{"compound": "CdZnInOF5", "space_group": "Pna21, no. 33", "method": "hybrid DFT (HSE06)", "computed smallest direct gap [eV]": 3.79}
{"compound": "silver gold fluoride (AgAuF5)", "space_group": "C2/c, no. 15", "method": "hybrid DFT (HSE06)", "computed smallest direct gap [eV]": 2.62, "computed electronic band gap E_g with SOC included [eV]": 2.50}
{"compound": "Ba4TiN4", "space_group": "P-1", "method": "r²SCANh", "computed smallest direct gap [eV]": 1.68, "density [g/cm³]": 5.71, "formation energy with respect to competing phases [meV/atom]": 47}
{"compound": "K2Ce(PO4)2", "space_group": "I41/amd, no. 141", "system": "using the r²SCAN-relaxed structure", "method": "CAM-B3LYP", "computed smallest direct gap [eV]": 6.31, "measured": "K2Ce(PO4)2 (P21/c): band gap = 2.46 eV (optical absorption)"}
{"compound": "bismuth zinc indium oxide (BiZnIn2O6)", "space_group": "R3, no. 146", "method": "DFT (r2SCAN)", "computed smallest direct gap [eV]": 0.47, "computed electronic band gap E_g with SOC included [eV]": 0.10}
{"compound": "rubidium iron oxide (Rb7Fe2O8)", "space_group": "P21/c, no. 14", "method": "hybrid DFT (HSE06)", "computed smallest direct gap [eV]": 1.34}
{"compound": "sulvanite-type copper tantalum selenide", "method": "hybrid DFT (HSE06)", "computed smallest direct gap [eV]": 2.98, "computed electronic band gap E_g with SOC included [eV]": 2.38, "measured": "band gap = 2.35 eV"}
{"compound": "Pb2PaVO6", "space_group": "P21/c", "method": "hybrid DFT (HSE06)", "computed smallest direct gap [eV]": 2.57, "computed electronic band gap E_g with SOC included [eV]": 2.46}